formula & symmetry & system & measured & theory & result \\
\hline
Cs$_{3}$AuO$_{2}$ & Ibam & - & - & r²SCAN+rVV10 & ρ 6.14 g/cc; E$_{coh}$ per atom 3.05 eV/atom \\
K$_{2}$PtBr$_{4}$ & P4/mmm & - & a = 7.35, c = 4.326 Å (cell quoted from ICSD 6063) & GGA-PBEsol & ρ 4.242 g/cc; avg. NN distance r$_{NN}$ 2.703 Å; lattice parameter a 7.314 Å; length of lattice vector c 4.339 Å; average of the 4 shortest interatomic distances from the Pt site 2.433 Å \\
SrHBr & P4/nmm & - & volume 21.99 Å³/atom (diffraction) & GGA-PBEsol & volume 21 Å³/atom \\
Tl3SbSe3 & R3m & - & - & optB86b-vdW & ρ 7.62 g/cc \\
w-AlN & - & biaxial ε$_{∥}$ = +2%, (0001) plane & - & PBE+D3(BJ) & directional harmonic mean hole mass ⟨1/m$_{h}$*⟩⁻¹ 0.648 m₀; energy difference ΔE with respect to the unstrained lattice 11.24 meV atom⁻¹; average in-plane stress (σ$_{xx}$ + σ$_{yy}$)/2 (tensile > 0) 8.472 GPa \\
Ba$_{2}$HgAs$_{2}$ & Pmmn & - & - & r²SCAN & net magnetic moment μ 0.0 Bohr magnetons per atom \\
β-ZrNBr & - & - & - & r²SCAN+D3 & ρ 5.48 g/cc; E$_{hull}$ (compound itself excluded from the hull) -183 meV atom⁻¹ \\
Mn5O8 & C2/m & transition: Néel & - & r²SCAN+U fit to orders & Weiss temperature θ from a fit to spin-configuration energies 89 K \\
UCo2Be2 & I4/mmm & - & - & GGA-PBE & maximum on-site magnetic moment 1.41 μ_B; μ$_{0M}$ 0.28 T; abs((N_↑ − N_↓)/(N_↑ + N_↓)) at E$_{F}$ 35 %; energy gain of the FM state over the most stable alternative spin configuration 49 meV per magnetic atom \\
BiSBr & P3m1 & - & BiSBr (Pnma): density 6.83 g/cm³ (298 K, X-ray) & r²SCAN+rVV10 & ρ 5.96 g/cc; E$_{hull}$ (compound itself excluded from the hull) 51 meV atom⁻¹; E$_{coh}$ per atom 2.97 eV/atom \\
Rb$_{3}$Pd$_{2}$H$_{5}$ & Immm & - & - & r²SCAN+rVV10, from the optical spectrum & Drude plasma energy ħω_p 3.13 eV \\
Sn$_{3}$Ge$_{2}$Br$_{8}$ & P3m1 & - & - & r²SCAN+rVV10 & calculated band gap 0.0 eV \\
V6PdPt & Pm-3 & - & - & r²SCAN & net magnetic moment μ 0.0 Bohr magnetons per atom \\
LiMg8Ag7Sb8 & I-4m2 & - & - & LAK & ρ 5.63 g/cc \\
TaRh2Ir & I4/mmm & - & - & r²SCAN & formation energy from the elements -0.5 eV/atom \\
perovskite KMgF3 & Pm-3m & +1.6% biaxial strain in the (001) plane & unstrained KMgF3 (Pm-3m): volume 12.67 Å³/atom (diffraction) & r²SCAN+rVV10 & volume 13 Å³/atom \\
LuAuGe & P6$_{3}$mc & - & volume 19.68 Å³/atom (diffraction) & PET-OMAD-S (machine-learned potential) & volume 19 Å³/atom \\
LiCrV$_{2}$O$_{4}$ & Cmmm & - & - & r²SCAN+U & ρ 4.88 g/cc; E$_{hull}$ (compound itself excluded from the hull) 21 meV atom⁻¹ \\
La$_{3}$ScO$_{6}$ & R3 & - & - & GGA-PBE & volume 16 Å³/atom \\
sphalerite ZnTe & - & at 4.5 gigapascals & ZnTe (cubic ZnS type, F-43m) at ambient pressure: bulk modulus 51 GPa (mean cation polyhedral modulus, equals crystal's by symmetry) & PET-OMAD-S (machine-learned potential) & bulk modulus B 70 GPa \\
α-GeTe & - & -1% uniaxial deformation along [1$\bar{1}$00] & unstrained GeTe (R3m): shear modulus 23.4 GPa (ultrasonic pulse-echo time of flight); unstrained GeTe (rhombohedral, R3m): Young's modulus 58.5 GPa (ceramic, 300 K, derived from ultrasonic sound velocities), Poisson's ratio 0.25 (ceramic, 300 K, derived from ultrasonic sound velocities) & GGA-PBEsol & modulus of rigidity (Hill average) 33.78 GPa; VRH-averaged elastic modulus E 80.95 GPa; energy difference ΔE with respect to the unstrained lattice 0.649 meV atom⁻¹; uniaxial tensile stress (negative in compression) -0.784 GPa; Poisson's ratio from the Hill-averaged bulk and shear moduli 0.198 \\
RbKFe$_{4}$O$_{7}$ & P6$_{3}$mc & - & - & r²SCAN & maximum on-site magnetic moment 3.50 μ_B; μ$_{0M}$ 0.00 T; energy gain of the FM state over the most stable alternative spin configuration -395 meV per magnetic atom \\
Rb$_{2}$Be$_{2}$O$_{3}$ & P2$_{1}$/c & gap: G0W0 & - & the Bethe-Salpeter equation (on r²SCAN's bands, from G0W0's gap) & calculated energy of the lowest optically active exciton (with E$_{g}$ from G0W0) 5.47 eV \\
ZrOTe & P4/nmm & - & - & G0W0@r²SCAN (with r²SCAN's spin-orbit coupling added) & calculated smallest direct gap from G0W0 with spin-orbit coupling 1.61 eV; calculated difference between the direct and fundamental band gaps (G0W0+SOC) 0.24 eV \\